Simulation summary

triclinic C9H5N3S (space group P-1, No. 2) by HSE06 => computed direct gap Eg^dir 3.33 eV, computed band gap with SOC 3.23 eV
La2Mg4CoIr (space group Amm2) by r2SCAN => magnetic moment 0.0 μB per atom
cubic BaSiF6 (space group Fm-3m, No. 225) by PET-MAD-S 1.6 (machine-learned potential) => volume 20 Å3/atom; vs expt.: BaSiF6 (R-3m): volume = 13.08 Å³/atom (diffraction)
monoclinic K3NaCe2O6 (space group C2/m, No. 12) by r2SCAN => Ce–O nearest-neighbor distance 2.28 angstrom, Na–O nearest-neighbor distance 2.53 angstrom, K–O nearest-neighbor distance 2.65 angstrom
CaPdAlSi (space group R3m) by r2SCAN => heat of formation -0.6 eV per atom
AlB2-type ZrB2 (space group P6/mmm, No. 191) by r2SCAN => volume 10 Å3/atom; vs expt.: volume = 10.18 Å³/atom (diffraction)
orthorhombic K2Be(C2O4)2 (space group Pnma, No. 62) by r2SCAN shifted to the HSE06 gap => lowest photon energy with direct absorption coefficient α_dir ≥ 1 μm⁻¹ 5.36 eV, computed absorption onset energy minus bandgap 0.06 eV, lowest photon energy with direct absorption coefficient α_dir ≥ 10 μm⁻¹ 6.11 eV, direct absorption coefficient at 589 nm 0.00 per μm, photovoltaic efficiency limit of a 0.5 μm film from direct optical transitions 0.0 %
ilmenite-type ZnGeO3 (space group R-3), Al on Ge's site by r2SCAN with HSE06 band edges (remark: further charges may be stable) => E_ZPL (electron capture, initial charge 0) 3.40 eV, reorganization energy for electron capture by the q = 0 defect 0.99 eV, avg. phonon energy (e⁻ capture at q = 0) 58 meV, lower bound on the Huang–Rhys factor S for electron capture in charge state 0 16.9, classical CC-diagram barrier to nonradiative electron trapping by a defect of charge 0 1.48 eV, luminescence band maximum for radiative capture of an electron by the defect with charge 0 2.41 eV